| formula | space group | case | theory | directionally averaged lattice thermal conductivity κL at 300 K [W/m·K] | direction-averaged lattice contribution to the thermal conductivity at 300 K with every element isotopically pure [W/m·K] | experimental value |
|---|---|---|---|---|---|---|
| galena (PbS) | Fm-3m | at 1 GPa | GGA-PBEsol | 2.430 | 2.433 | PbS (Fm-3m) at ambient pressure: thermal conductivity 0.024 W/(cm K) (300 K, lattice part) |
| inverse perovskite Sr3NSb | - | - | PET-MAD-S 1.6 (machine-learned potential) | 2.529 | 2.536 | - |
| cubic cadmium(II) telluride | - | - | PET-MAD-S 1.6 (machine-learned potential) | 5.914 | 6.045 | thermal conductivity 7.5 W/(m K) (300 K) |
| B2PN | Pmc21, no. 26 | - | PET-OMAD-S (machine-learned potential) | 110.4 | 117.7 | - |